Compound; Symmetry; System; Functional; Result; experimental value
LaIr2Si2N; I4/mmm, no. 139; -; r²SCAN; "field gradient Vzz (La) -8.02 ×10²¹ V/m²; field gradient's asymmetry (La) 0.00; quadrupole coupling size (La) 40.0 MHz; highest NQR line (La) 8.56 MHz; field gradient Vzz (Si) -0.68 ×10²¹ V/m²; field gradient's asymmetry (Si) 0.00"; -
wolframite-type ScNbO4; P2/c; -; HSE06; calculated band gap 5.13 eV; band gap 4.8 eV (monoclinic wolframite-type, powder, UV-vis diffuse reflectance)
AgHgCdCl5 (silver mercury cadmium chloride); C2/c, no. 15; -; r2SCAN+rVV10; "energy above hull 79 meV/atom; cohesive energy 2.42 eV/atom; density 4.53 g/cm³; formation energy with spin-orbit coupling -0.937 eV/atom"; -
SnZnSe2; I-42d; -; PBEsol; energy of formation -0.36 eV per atom; -
V-W compound VW3; Fm-3m, no. 225; -; r²SCAN; "density 16.44 g/cm³; energy above competing phases -2 meV/atom; cohesive energy 7.24 eV/atom; states at Fermi level 0.39 per eV per atom"; -
Tl4Te2Se5; Cm, no. 8; -; r2SCAN+rVV10; "mean Bader basin volume (Tl) 30.4 Å³; mean Bader basin volume (Te) 30.5 Å³; mean Bader basin volume (Se) 32.5 Å³"; -
V-Cr-Al compound V2CrAl; P4_2/mmc, no. 131; -; vdW-DF-cx; density of states within about 0.4 eV of the Fermi level 1.244 states/eV per atom; -
CuInTe2; I-42d; -2.25% uniaxial strain along [001]; PBEsol; volume 29.4 Å³ per atom; unstrained CuInTe2 (I-42d): volume 29.33 Å³/atom (diffraction)
Sc5Mg2Pt2In; P4/mbm; -; r²SCAN; "mean Bader basin volume (Sc) 13.7 Å³; mean Bader basin volume (Mg) 18.3 Å³; mean Bader basin volume (Pt) 39.9 Å³; mean Bader basin volume (In) 40.3 Å³"; -
K3Zn2O4; C2/c; -; HSE06; calculated band gap 0.00 eV; -
wurtzite aluminium nitride; -; Li(Al)-V(N); HSE06; "binding energy (positive if they attract) (Li_Al(0) + v_N(+2) → Li_Al–v_N(+2)) 2.74 eV; binding energy (positive if they attract) (Li_Al(0) + v_N(+1) → Li_Al–v_N(+1)) 3.35 eV; binding energy (positive if they attract) (Li_Al(-1) + v_N(+1) → Li_Al–v_N(0)) 2.51 eV; binding energy (positive if they attract) (Li_Al(-2) + v_N(+1) → Li_Al–v_N(-1)) 2.25 eV; binding energy (positive if they attract) (Li_Al(-2) + v_N(0) → Li_Al–v_N(-2)) 1.03 eV"; -
V3CrAl2C2 (vanadium chromium aluminum carbide); P3m1, no. 156; -; r²SCAN; "elastic constant (C11) 347 GPa; elastic constant (C12) 75.4 GPa; elastic constant (C13) 89.2 GPa; elastic constant (C33) 332 GPa; elastic constant (C44) 143 GPa; elastic constant (C14) 4.6 GPa"; -